First-principles data

FGe4Na5O16Pr4 [I-4, tetragonal] by DFT-r2SCAN -> mean Bader basin volume V_Bader of Na 9.2 Å3, mean Bader basin volume V_Bader of Pr 16.5 Å3, mean Bader basin volume V_Bader of Ge 7.9 Å3, mean Bader basin volume V_Bader of O 16.4 Å3, mean Bader basin volume V_Bader of F 12.9 Å3
BaAgInSn2 intermetallic [I-4m2, tetragonal] by DFT-r2SCAN -> electronic density of states at the Fermi level N(EF) 0.20 per eV per atom
In2Ga3P5 [I-4m2] by DFT-PBEsol -> formation energy -0.3 eV atom⁻¹
Ag3Au12Sn intermetallic [P4/mmm, tetragonal] by DFT-r2SCAN -> product of resistivity and electron mean free path along the least favourable axis 12.1 ×10⁻¹⁶ Ω m²
B4Cl5La4 [C2/m, monoclinic] by DFT-r2SCAN -> formation energy -1.8 eV atom⁻¹
Hg2Zn3S4Te [R3m] by PET-OMAD-S (machine-learned potential) (remark: without LO-TO splitting) -> top zone-centre optical mode 329 cm-1
MnS2Se2V2 [C2/m, monoclinic], ↑↑↓ by DFT-HSE06 -> magnetization M 0.3 Bohr magnetons per atom
Cu2AlInO4 [R-3m] by DFT-HSE06 -> calculated lowest direct bandgap 3.058 eV, arithmetic mean of the Voigt and Reuss shear moduli 50.34 GPa, Hill-averaged Young's modulus 136.2 GPa, elastic tensor component C11 209.5 GPa, elastic tensor component C12 92.13 GPa, elastic tensor component C13 102.6 GPa
CoSn2F6·6H2O [P-1] by r2SCAN+U+rVV10 -> magnetization M 0.1 Bohr magnetons per atom
HfNb3Co8Ru4 intermetallic [Pm-3m, cubic] by SevenNet-l3i5 (machine-learned potential) (remark: without LO-TO splitting) -> top zone-centre optical mode 189 cm-1
C7H6BNO3 [P21/c, monoclinic] by r2SCAN+rVV10 shifted to the HSE06 gap -> refractive index at 589 nm in a direction 39° from the a axis 1.63, RI at 589 nm (along b) 1.90, n(589 nm) at 20° from c 1.97
U2Ir2In intermetallic [P4/mbm, tetragonal] by DFT-r2SCAN -> U-site μ_spin magnitude (incl. SOC) 1.53 μ_B
lead sulfide PbS [P21/m, monoclinic] by r2SCAN+rVV10 -> first-neighbor distance r(Pb–S) 2.70 Å
strontium aluminum oxide Sr2Al2O5 [C2/m, monoclinic] by DFT-PBEsol (remark: without LO-TO splitting) -> top zone-centre optical mode 733 cm-1
hafnium nickel arsenide HfNiAs2 [P4/nmm, tetragonal] by DFT-r2SCAN (remark: metallic, and in good metals electrons carry most of the heat) -> B/G 2.35, longitudinal speed of sound 4.74 km/s, shear sound velocity 2.47 km/s, average sound velocity 2.76 km/s, Debye temp. 327 K, κph,min 0.85 W/m·K
CHfNZr [R3m, rhombohedral] by the Boltzmann equation for a metal (on r2SCAN's electron-phonon coupling, with PBEsol's spin-orbit correction) -> electron mean free path λ at 300 K (r2SCAN, with any SOC correction) 9.1 nm, phonon-limited electrical resistivity at 300 K 12.04 μΩ cm, r2SCAN square-wire resistivity ρ (w = 8 nm, T = 300 K, any SOC correction included) 25.9 μΩ cm, electron Drude lifetime τD at T = 300 K from r2SCAN, with spin–orbit correction if any 9.1 fs, resistivity anisotropy ρ_max/ρ_min (r2SCAN, with any spin-orbit correction) 1.07, minimum over directions of the phonon-limited resistivity ρ at 300 K (r2SCAN, with SOC correction if any) 11.78 μΩ cm
FePdAl2 intermetallic [Pm-3m, cubic], double counting: fixed, bands: pbesol, kelvin: 600 by PBEsol+DMFT at 600 K with a fixed double counting, paramagnetic -> charge gap of the paramagnetic DMFT solution 0.0 eV, correlation-induced mass enhancement calculated with DMFT 1.45, γ per formula unit (DMFT) 6.9 mJ/(mol K²), largest screened local moment along one axis from paramagnetic DMFT 0.37 μ_B, maximum root-mean-square z component of the instantaneous local moment in DMFT 1.66 μ_B
Ba3LaRhO6 [R-3c] by DFT-r2SCAN -> number of electrons in occupied 4d states per Rh atom 7.3, centroid of the occupied Rh 4d PDOS (E_VBM = 0) -2.25 eV, number of electrons in occupied 2p states per O atom 5.1, centroid of the occupied O 2p PDOS (E_VBM = 0) -2.64 eV
BiNiO3 [R-3] by r2SCAN+U -> magnetic moment at the Bi site -0.08 μ_B, magnetic moment at the Ni site 1.65 μ_B, magnetic moment at the O site -0.16 μ_B; vs measured: BiNiO3 (P-1): ordered moment 1.76 μB (for Ni, 5 K, neutron powder diffraction)
O5Se2Zn [Pbcn, orthorhombic], free holes by r2SCAN + spin-orbit coupling -> 600 K Seebeck coefficient when doped to 1e+18 carriers per cubic centimeter 653 uV/K, 600 K Seebeck coefficient when doped to 1e+19 carriers per cubic centimeter 455 uV/K, 600 K Seebeck coefficient when doped to 1e+20 carriers per cubic centimeter 260 uV/K, 600 K Seebeck coefficient when doped to 1e+21 carriers per cubic centimeter 90 uV/K
lanthanum magnesium rhodium germanide La2MgRh3Ge4 [P-4m2, tetragonal] by DFT-r2SCAN -> interband part of Im ε(ω) at a photon energy of 0.5 eV 73, interband part of Im ε(ω) at a photon energy of 0.75 eV 50, interband part of Im ε(ω) at a photon energy of 1 eV 31, interband part of Im ε(ω) at a photon energy of 1.25 eV 24, interband part of Im ε(ω) at a photon energy of 1.5 eV 17, interband part of Im ε(ω) at a photon energy of 2 eV 10
cubic GaN(100) covered by BiF3(010) by r2SCAN+rVV10 -> interface separation energy 2.85 J m-2, minimum interfacial distance 1.89 Å, dipole-induced potential shift at the interface -1.45 eV
strontium bismuth rhodium oxide Sr3BiRhO6 [R-3c, rhombohedral], at 600 kelvin by DFT-r2SCAN -> phonon frequency below which 50% of the heat is carried for a grain size of 100 nm 61 cm-1, phonon frequency below which 90% of the heat is carried for a grain size of 100 nm 230 cm-1
HfNbCS [P-6m2] by DFT-r2SCAN -> shear modulus G 125 GPa, Young's modulus of elasticity 309 GPa, Poisson coefficient 0.23, density 9.18 g cm⁻³, K 194 GPa, universal anisotropic index 0.06
barium magnesium phosphide Ba2MgP2 [Cmc21, orthorhombic] by DFT-r2SCAN -> formation energy -1.2 eV atom⁻¹
CrGdOS2 [C2/m, monoclinic] by DFT-HSE06 -> calculated band-gap energy 1.4 eV
CaGa2GeO6 [C2/c] by DFT-r2SCAN -> density 4.46 g cm⁻³
Fe2Pt8Cu intermetallic [C2/m, monoclinic] by DFT-r2SCAN -> product of resistivity and electron mean free path along the least favourable axis 18.2 ×10⁻¹⁶ Ω m², spin polarization of the current 33 %
Na2O4S [Fd-3m, cubic] by DFT-r2SCAN -> largest longitudinal-mode acousto-optic figure of merit 0.38 10⁻¹⁵ s³/kg, maximum n⁷p²/(ρv) for Brillouin scattering 22.3 10⁻⁹ m² s/kg, dn_avg/dP 2.87 10⁻³ per GPa, highest photoelastic stress coefficient 2.26 per TPa
Mg3Ca [Fm-3m] by DFT-r2SCAN (remark: without LO-TO splitting) -> top zone-centre optical mode 238 cm-1
Cu2Zn2Ga intermetallic [C2/m, monoclinic] by DFT-r2SCAN -> electronic density of states at the Fermi level N(EF) 0.24 per eV per atom
strontium nickel silicide SrNi4Si [Cccm, orthorhombic] by DFT-r2SCAN -> density 6.85 g cm⁻³, energy relative to the most stable decomposition products 87 meV/atom, atomization energy per atom 4.43 eV atom⁻¹, density of states at the Fermi level 0.45 per eV per atom